First-principles data

| formula | symmetry | case | theory | remark | result | measured |
|---|---|---|---|---|---|---|
| K3Sr2RuO6 | C2/m | - | DFT-HSE06 | - | theoretical minimum direct energy gap 3.06 eV | - |
| V2Ni3Ru3 | Pmmm | - | DFT-r2SCAN | - | N(EF) 0.67 per eV per atom | - |
| ScNiCu | Cmcm | - | DFT-r2SCAN | - | maximum ρλ over the transport axes 15.2 ×10⁻¹⁶ Ω m² | - |
| Sr2ScAlO5 | Cmc21 | - | DFT-r2SCAN | - | square root of the a-axis mean-square displacement of Sr at 298 K 0.068 angstrom; r.m.s. amplitude of vibration of strontium parallel to the b axis at 298 K 0.086 angstrom; rms vibrational amplitude of strontium in the c direction at 298 K 0.089 angstrom; square root of the a-axis mean-square displacement of Sc at 298 K 0.062 angstrom; r.m.s. amplitude of vibration of scandium parallel to the b axis at 298 K 0.072 angstrom; rms vibrational amplitude of scandium in the c direction at 298 K 0.076 angstrom | - |
| Rb3InP2 | Ibam | - | DFT-r2SCAN | doubtful | average high-frequency dielectric constant 5.928; directionally averaged long-wavelength refractive index 2.435 | - |
| AgAuF6 | R-3 | - | DFT-r2SCAN | - | highest phonon frequency ω_max 590 cm^-1; ωLO,max at Γ 590 cm^-1; first moment of the normalized phonon density of states 239 cm^-1; equivalent Debye temperature for the first phonon frequency moment 459 K; largest frequency gap in the phonon band structure 167 cm^-1; zero-point energy 44.5 meV/atom | - |
| WC-type TaC | - | - | DFT-r2SCAN | - | DOS within ~0.2 eV of EF 0.794 states/eV per atom; ⟨vF⟩ 3.779 10⁵ m/s | - |
| FeRuIrGe | F-43m | - | DFT-r2SCAN | - | modulus of rigidity (G) 80 GPa | - |
| ε-Tm2S3 | - | p-type carriers | r²SCAN + SOC | - | thermopower at 900 K for a doping level of 1e+18 cm⁻³ 757 μV/K; thermopower at 900 K for a doping level of 1e+19 cm⁻³ 559 μV/K; thermopower at 900 K for a doping level of 1e+20 cm⁻³ 364 μV/K; thermopower at 900 K for a doping level of 1e+21 cm⁻³ 190 μV/K | - |
| Hf2ZrCoCu2Al3 | Amm2 | - | DFT-PBEsol | - | ΘD (elastic) 389.9 K | - |
| Ti4CN2O | P2/m | - | HSE12s | - | theoretical Eg 0.00 eV | - |
| Gd(NO3)(OH)2 | P2_1 | - | r²SCAN+rVV10 | - | modulus of rigidity (G) 33.0 GPa; Young's modulus (Y) 83.5 GPa; Poisson's ratio 0.26; density ρ 4.77 g/cm³; bulk modulus 55.7 GPa; universal anisotropy index A^U 0.83 | - |
| Ag2SiSe3 | P2_1/c | -3.6% uniaxial deformation along [010], cell otherwise fixed | DFT-PBEsol | - | lowest zone-centre optic mode frequency (negative when imaginary) 24.56 cm^-1 | - |
| NbSiSb | P4/nmm | - | DFT-r2SCAN | - | hyperbolic bandwidth 0.00 eV; CIELAB chroma 6; lightness L* 75.5; red–green coordinate a* 0.00; yellowness (b*) -6; lowest plasma energy ħω_p over all polarisations 2.32 eV | - |
| Li8Bi2PdO10 | C2/m | - | DFT-r2SCAN | - | NN Li–O separation 1.98 angstrom; NN Pd–O separation 2.00 angstrom; NN Bi–O separation 2.03 angstrom | - |
| BaAu2SnGe | P4/nmm | - | DFT-r2SCAN | metallic, and in good metals electrons carry most of the heat | B/G ratio 2.47; vl 3.31 km/s; transverse sound velocity 1.70 km/s; Debye velocity 1.90 km/s; Debye temperature 195 K; κ_min 0.44 W m-1 K-1 | - |
| FeTa2Se5 | Cmcm | - | DFT-HSE06 | - | theoretical Eg 0.00 eV | - |
| La2Ni2Ga3 | C2/m | - | DFT-r2SCAN | - | reflectivity (450 nm) 50 %; reflectivity (550 nm) 56 %; reflectivity (633 nm) 55 %; reflectivity (650 nm) 55 % | - |
| Gd2Si4CN6 | P2_1/c | - | DFT-r2SCAN | - | principal EFG component Vzz at the C site 0.35 ×10²¹ V/m²; asymmetry parameter of the electric field gradient at C 0.40 | - |
| Hf3AlB4 | Pmmm | - | DFT-r2SCAN | - | shortest B–B bond length 1.81 angstrom; NN Al–B separation 2.46 angstrom; NN Hf–B separation 2.46 angstrom | - |
| heterosite FePO4 | - | - | r²SCAN+U | - | total magnetic moment per atom 0.00 μB/atom | - |
| Al2S2IBr | P1 | - | HSE06+D3 | - | theoretical Eg 2.81 eV | - |
| Ag2Cu7 | P-31m | - | BEEF-vdW | doubtful: it includes the strain energy of another functional's geometry | enthalpy of formation 0.11 eV atom⁻¹ | - |
| La3CuGe | C2/m | - | DFT-r2SCAN | - | magnitude of the Ge quadrupole coupling constant 11.9 MHz; Ge NQR frequency ν_NQR (highest line) 1.94 MHz | - |
| GdHg | Pm-3m | (110) surface plane | RPBE | - | O adsorption energy (RPBE) -2.35 eV; RPBE adsorption energy of CO -1.05 eV; ΔE_O* − ΔE_CO* from RPBE -1.30 eV | - |
| La2Ag3Al | Fmmm | strained +6.75% in shear between [001] and [010] | DFT-HSE06 | - | DOS within ~0.4 eV of EF 0.641 states/eV per atom | - |
| TbTe(100)/cubic HfO2(111) | - | - | r²SCAN+rVV10 | - | smallest cross-interface atomic separation 2.34 angstrom; interfacial dipole 0.61 eV | - |
| HfTiB4 | Immm | - | phonons alone in r²SCAN, at 300 K | - | mean free path of conduction electrons at 300 K with the r2SCAN meta-GGA 39.3 nm | - |
| melt-quenched amorphous Si0.39B0.26Zn0.23Na0.12O1.46 | - | - | r²SCAN+rVV10 | a learned potential made the glass | density ρ 2.723 g/cm³; Young's modulus (Y) 50.216 GPa; ⟨CN_cation⟩ 3.919; average distance between bonded atoms 1.790 angstrom; ΔE_form -2.519 eV atom⁻¹ | - |
| La6NTe5 | C2/m | - | r²SCAN+rVV10 | - | La 5d partial density of states at the Fermi level per eV per La atom 1.02; La 4f partial density of states at the Fermi level per eV per La atom 0.15; N 2p partial density of states at the Fermi level per eV per N atom 0.034; Te 5s partial density of states at the Fermi level per eV per Te atom 0.006; Te 5p partial density of states at the Fermi level per eV per Te atom 0.083 | - |
| CuScS2 | Pnma | - | DFT-HSE06 | - | theoretical minimum direct energy gap 2.38 eV; theoretical band-gap energy (incl. SOC) 2.19 eV | CuScS2 (P3m1): smallest direct gap = 2.3 eV (optical absorption), band gap = 1.8 eV (optical absorption) |
| VMoF6 | R-3 | - | DFT-r2SCAN | - | enthalpy of formation -2.96 eV atom⁻¹ | - |